Simulation summary

crystal	symmetry	case	functional	remark	result	experiment
CaAg2Cl4	Cmmm	-	r2SCAN+rVV10	-	largest Brillouin scattering figure of merit n⁷p²/ρv 616.1 10⁻⁹ m² s/kg; dn_avg/dP 22.50 10⁻³ per GPa; highest photoelastic stress coefficient 28.52 per TPa; highest AO figure of merit for longitudinal acoustic waves 31.1 10⁻¹⁵ s³/kg	-
Cd2FeO4	P21/c	-	r2SCAN+U	-	mass density 6.96 g cm⁻³; energy relative to competing phases 48 meV atom⁻¹	-
gadolinium niobium molybdenum hydride GdNb3Mo2H4	P4/mmm	-	DFT (r2SCAN)	-	mass density 8.45 g cm⁻³; E_coh 4.70 eV atom⁻¹; DOS at EF 0.35 per eV per atom	-
bismuth telluride BiTe2	P4/nmm	-	r2SCAN+rVV10, from the optical spectrum	-	ħω_p (Drude) 6.56 eV	-
rutile ZnF2	P42/mnm	+1% biaxial strain in the (001) plane	DFT-PBEsol	-	lowest zone-center optical phonon frequency (negative if imaginary) 64.95 cm⁻¹; isotropic average of the lattice thermal conductivity tensor at room temperature 7.329 W/mK; κ_lat ⊥ c at room temperature 6.347 W/mK; c-axis lattice thermal conductivity at room temperature 9.293 W/mK; mean phonon thermal conductivity κph at room temperature, excluding phonon-isotope scattering 7.402 W/mK	-
strontium lanthanum aluminum oxide SrLaAlO4	I4mm	-	DFT (r2SCAN)	-	εs 20	SrLaAlO4 (tetragonal, K2NiF4 type, I4/mmm): static permittivity = 20.02 (one of two listed values)
cesium rhodium phosphide CsRh2P2	I4/mmm	-	phonons alone in PBEsol, at 300 K	-	electron mean free path at room temperature 13.9 nm	-
B3 ZnO	-	-	DFT-PBE	without LO-TO splitting	highest Γ-point phonon frequency 359 cm⁻¹	ZnO (P63mc): highest zone-centre phonon = 551.7 cm⁻¹ (single crystal, 10 K, inelastic neutron scattering)
Li-Sn compound LiSn	P4/mmm	-	DFT-PBEsol	-	net magnetization 0.0 μB/atom	-
Y2TeI4	C2/m	-	DFT (r2SCAN)	-	mass density 5.06 g cm⁻³; energy relative to competing phases 95 meV atom⁻¹; E_coh 3.78 eV atom⁻¹	-
cubic Li3Sb	-	-	DFT-PBEsol	-	lowest zone-center optical phonon frequency (negative if imaginary) 179.5 cm⁻¹	-
Ga2AlPAs2	I-4m2	-	DFT-PBEsol	-	electron band mass 0.08 m0	-
YZn3N3	P63/mmc	-	hybrid DFT (HSE06)	-	calculated E_gap 1.8 eV	-
rock-salt TaC	-	-	DFT (r2SCAN)	-	cell volume per atom 11 A^3/atom	volume = 11.04 Å³/atom (diffraction)
Al2GaP2As	P3m1	+3% biaxial strain in the (0001) plane, other dimensions held	GLLB-SC	-	directionally averaged hole effective mass (harmonic mean) 0.317 m0	-
Ag	-	-	PBEsol+SOC	doubtful	electronic density of states near the Fermi level (within about 0.2 eV) 0.270 states/eV per atom	-